Computed values

| crystal | symmetry | system | lab value | method | remark | result |
|---|---|---|---|---|---|---|
| AgMg(110) coating on anti-anatase-structured dimolybdenum nitride (001) | - | - | - | r²SCAN+rVV10 | this method failed its lab check | work of separation (WoS) 2.20 J m-2; work of adhesion Wad (at most 2γ_metal) 2.18 J m-2; wetting angle 0 degrees |
| tetragonal Mg2AgAlSe4 | #121 | +2.4% biaxial strain in the (001) plane, other dimensions held | - | hybrid DFT (HSE06) | - | calculated minimum vertical band gap 2.735 eV; elastic strain energy 9.831 meV/atom; mean in-plane stress (negative in compression) 2.458 GPa |
| monoclinic Rb2H2P2O6·2H2O | #14 | - | - | DFT (r2SCAN) | - | distance to the convex hull 56 meV/atom; atomization energy per atom 4.19 eV/atom; ρ 2.68 g cm⁻³ |
| tetragonal Ni3Pt4Sn | #139 | - | - | DFT (r2SCAN) | - | DOS at the Fermi level (SOC included) 0.85 per eV per atom |
| rhombohedral Ga5Al3Sb8 | #160 | - | - | PET-OMAD-S (machine-learned potential) | - | cell volume per atom 28.7 A^3/atom |
| cubic NbMoMn4 | #216 | - | - | DFT (r2SCAN) | - | interband ε2 at 0.5 eV 78; interband ε2 at 0.75 eV 52; interband ε2 at 1 eV 42; interband ε2 at 1.25 eV 42; interband ε2 at 1.5 eV 39; interband ε2 at 2 eV 29 |
| SrZnOTe | Pnma | - | - | DFT (r2SCAN) | - | second-order elastic constant C44 28.1 GPa; second-order elastic constant C55 19.3 GPa; second-order elastic constant C66 17.0 GPa |
| orthorhombic ScFeB4 | #55 | neutral V_B defect, site 4h at 0.11 0.55 0.5, B-rich | - | DFT (r2SCAN) | - | E_form 1.90 eV |
| rhombohedral FrRb2Ag3P2 | #166 | - | - | r²SCAN+rVV10 shifted to the HSE06 gap | - | long-wavelength index of refraction 2.64; ε_inf 6.97; n(589 nm) 3.24; birefringence in the long-wavelength limit 0.089; Δn at 589 nm 0.373; photon energy hν at the 1 per micron onset of direct absorption 1.93 eV |
| Ga6N5P | R3 | neutral N vacancy (site 1 of 3), 24-atom cell | - | DFT (r2SCAN) | - | avg. 1NN radial relaxation around the defect (+ outward, − inward) -0.014 Å; maximum change in position of a host atom 0.267 Å |
| triclinic AgCu3In4Te8 | #1 | - | - | r²SCAN with spin–orbit coupling | The undoped crystal's own electrons and holes change the coefficient by 10 μV/K or more up to 10¹⁸ per cm³ at 600 K and up to 10¹⁹ at 900 K, and the second set's often at heavier doping and lower temperature too. Those values, of which some even have their sign reversed, hang on the gap, and on giving electrons and holes the same relaxation time. r2SCAN usually makes a gap too narrow. HSE06 gives these bands a gap of 0.75 eV | intrinsic Seebeck coefficient along the least conductive principal axis at 300 K -389 uV/K; intrinsic Seebeck coefficient along the least conductive principal axis at 600 K -183 uV/K; intrinsic Seebeck coefficient along the least conductive principal axis at 900 K -116 uV/K |
| monoclinic Au5Ni4 | #12 | no spin | - | DFT-LDA | doubtful | DOS near EF (about ±0.4 eV) 1.635 states/eV per atom |
| hexagonal LaIr6Ge4 | #187 | - | - | DFT (r2SCAN) | - | mean Bader charge on lanthanum atoms 1.63 e; mean Bader charge on iridium atoms -0.60 e; mean Bader charge on germanium atoms 0.50 e |
| Sr3AlAs3 | Cmce | Al vacancy | - | r²SCAN+rVV10 with HSE06 band edges | further charges may be stable | transition level (3+/+) above Ev 0.24 eV; transition level (3+/+) below Ec 1.34 eV; transition level (+/−) above Ev 0.35 eV; transition level (+/−) below Ec 1.23 eV; double acceptor level (−/2−) above Ev 0.55 eV; double acceptor level (−/2−) below Ec 1.04 eV |
| amorphous HfO2 | - | Ir_Hf defect | - | hybrid DFT (HSE06) | this method missed its lab check; a learned potential made the glass | σ of the vertical level E − EV over sites, q = +1 → 0 0.51 eV; σ of the vertical level E − EV over sites, q = 0 → +1 0.15 eV; σ of the vertical level E − EV over sites, q = 0 → -1 0.22 eV; σ of the vertical level E − EV over sites, q = -1 → 0 0.32 eV; σ of the vertical level E − EV over sites, q = -1 → -2 0.77 eV; σ of the vertical level E − EV over sites, q = -2 → -1 0.41 eV |
| orthorhombic Y2AlSi2 | #71 | - | - | DFT (r2SCAN) | - | shear modulus 63.4 GPa; elastic modulus 155 GPa; Poisson coefficient 0.22; ρ 4.26 g cm⁻³; bulk modulus (K) 91.3 GPa; elastic anisotropy (universal index) 0.27 |
| orthorhombic Ga3PSb2 | #25 | - | - | DFT (r2SCAN) | - | calculated minimum vertical band gap 0.275 eV |
| monoclinic Ca2Ga2Ge | #12 | - | - | DFT (r2SCAN) | - | (ρλ)_max (worst transport axis) 74.4 ×10⁻¹⁶ Ω m² |
| monoclinic CsSi(P2O7)F | #4 | - | - | DFT (r2SCAN) | - | bulk modulus 41 GPa |
| orthorhombic Cu2MgSiSe2Te2 | #42 | - | - | PET-OMat-S+D3(BJ) (machine-learned potential) | - | lowest zone-center optical phonon frequency (negative if imaginary) 38.09 1/cm |
| rhombohedral Pa2O2SeS2 | #166 | - | - | r²SCAN+rVV10 | - | electron density-of-states effective mass 4.8 m₀; effective DOS Nc (T = 300 K) 2.6e+20 per cm³; energy separation between the two lowest conduction bands 0.20 eV; mh* 0.72 m₀; density of states effective mass of holes 1.7 m₀; effective DOS Nv (T = 300 K) 5.3e+19 per cm³ |
| delafossite ScCuO2 | #166 | -2.4% uniaxial strain along [1-100], other dimensions held | - | DFT (PBEsol) | - | elastic strain energy 5.074 meV/atom; uniaxial stress (+ tensile, − compressive) -5.488 GPa |
| rhombohedral BaSrCuSi | #160 | - | - | r²SCAN+rVV10 | - | modulus of the strontium nuclear quadrupole coupling e²Qq/h 13.6 MHz; highest NQR transition frequency for Sr 2.26 MHz; electric field gradient (EFG) Vzz at copper nuclei 8.20 ×10²¹ V/m²; EFG asymmetry (Cu) 0.00; modulus of the copper nuclear quadrupole coupling e²Qq/h 43.6 MHz; highest NQR transition frequency for Cu 21.8 MHz |
| TiN(001) on Y2O3(110) (bixbyite structure) | - | - | - | r²SCAN+rVV10 | - | metal–substrate distance 2.19 Å |
| La2FePdO6 | C2/m | - | - | r²SCAN+U | - | electric field gradient (EFG) Vzz at lanthanum nuclei -12.7 ×10²¹ V/m²; EFG asymmetry (La) 0.82; modulus of the lanthanum nuclear quadrupole coupling e²Qq/h 63.0 MHz; highest NQR transition frequency for La 12.5 MHz; electric field gradient (EFG) Vzz at iron nuclei -3.62 ×10²¹ V/m²; EFG asymmetry (Fe) 0.43 |
| tetragonal Ta3WRu2 | #123 | (101) facet, 6.0 Å film | - | hybrid DFT (HSE06) | doubtful: it includes the strain energy of another functional's geometry | γ_surf 3.43 J m-2 |
| monoclinic Ba4CaPu3O12 | #12 | - | - | r²SCAN+U | - | net magnetization 0.20 μB per atom |
| orthorhombic Na4PbCl6 | #63 | - | - | hybrid DFT (HSE06) | - | calculated band gap 5.23 eV |
| cubic MnAu2Ga | #225 | Cd_Ga defect, 1 in 8 | - | DFT (PBEsol) | - | substitution energy E_sub 0.06 eV |
| tetragonal CdBeTe2 | #122 | N_Te defect | - | hybrid DFT (HSE06) | - | acceptor level (0/−) above Ev 0.06 eV; acceptor level (0/−) below Ec 2.68 eV |
| rhombohedral aluminum monotelluride | #166 | - | - | r²SCAN+rVV10 | - | mh (∥ ab) 1.3 m₀; m*h,∥c 0.17 m₀ |
| tetragonal bismuth oxyselenide | #139 | - | thermal conductivity = 1 W/(m K) (polycrystal, 295 K, measured total), thermal conductivity = 1.74 W/(m K) (single crystal, in the basal plane, 300 K, frequency-domain thermoreflectance), thermal conductivity = 0.92 W/(m K) (single crystal, along c, 300 K, frequency-domain thermoreflectance) | DFT (r2SCAN) | - | lowest zone-center optical phonon frequency (negative if imaginary) 17.58 1/cm; directionally averaged lattice thermal conductivity κL at 300 K 1.641 W m⁻¹ K⁻¹; phonon thermal conductivity perpendicular to the c-axis at 300 K 1.986 W m⁻¹ K⁻¹; c-axis phonon thermal conductivity κph at T = 300 K 0.951 W m⁻¹ K⁻¹; direction-averaged lattice contribution to the thermal conductivity at 300 K with every element isotopically pure 1.646 W m⁻¹ K⁻¹ |